At the DFT-r2SCAN level, Sc₅Sn₃ (space group No. 193) shows a heat capacity at constant pressure at 300 K of 196.0 J/(mol K), a specific heat at 300 K of 0.337 J/(g K) and an electrons part of heat capacity of 3.2 J/(mol K).

At the DFT-r2SCAN level, EuFe2As2 (space group I4/mmm) shows a heat capacity at constant pressure at 300 K of 121.5 J/(mol K), a specific heat at 300 K of 0.294 J/(g K) and an electrons part of heat capacity of 1.5 J/(mol K).

At the DFT-r2SCAN level, ZrNi₂Al₅ (space group No. 139) shows a heat capacity at constant pressure at 300 K of 180.8 J/(mol K), a specific heat at 300 K of 0.527 J/(g K) and an electrons part of heat capacity of 1.6 J/(mol K).

According to DFT-r2SCAN, YPtAs (space group No. 194) has a heat capacity at constant pressure at 300 K of 73.8 J/(mol K), a specific heat at 300 K of 0.205 J/(g K) and an electrons part of heat capacity of 0.6 J/(mol K).

According to r2SCAN+rVV10, black phosphorus (P) has a heat capacity at constant pressure at 300 K of 20.8 J/(mol K) and a specific heat at 300 K of 0.671 J/(g K). In experiments on it, the heat capacity is 21.55 J/(mol K) (298 K, calorimetry).

At the DFT-r2SCAN level, full-Heusler Pd₂MnSn shows a heat capacity at constant pressure at 300 K of 101.6 J/(mol K), a specific heat at 300 K of 0.262 J/(g K) and an electrons part of heat capacity of 1.2 J/(mol K).

According to r2SCAN+rVV10, Cu₂HgSnTe₄ (space group No. 121) has a heat capacity at constant pressure at 300 K of 196.0 J/(mol K) and a specific heat at 300 K of 0.205 J/(g K).

At the DFT-r2SCAN level, Hf₅Si₃ (space group No. 193) shows a heat capacity at constant pressure at 300 K of 187.2 J/(mol K), a specific heat at 300 K of 0.192 J/(g K) and an electrons part of heat capacity of 2.4 J/(mol K).

According to DFT-r2SCAN, kotulskite (palladium monotelluride) (PdTe) (space group No. 194) has a heat capacity at constant pressure at 300 K of 51.2 J/(mol K), a specific heat at 300 K of 0.219 J/(g K) and an electrons part of heat capacity of 0.8 J/(mol K). Measurements on it find a heat capacity of 12.261 cal/(mol K) (298 K).

According to DFT-r2SCAN, CsCl-type MnNi has a heat capacity at constant pressure at 300 K of 47.0 J/(mol K), a specific heat at 300 K of 0.414 J/(g K) and an electrons part of heat capacity of 0.6 J/(mol K).

At the DFT-r2SCAN level, L12 Fe₃Ge shows a heat capacity at constant pressure at 300 K of 95.2 J/(mol K), a specific heat at 300 K of 0.396 J/(g K) and an electrons part of heat capacity of 1.2 J/(mol K).

At the DFT-r2SCAN level, Zr3Zn3C (space group Fd-3m) shows a heat capacity at constant pressure at 300 K of 163.1 J/(mol K), a specific heat at 300 K of 0.339 J/(g K) and an electrons part of heat capacity of 2.8 J/(mol K).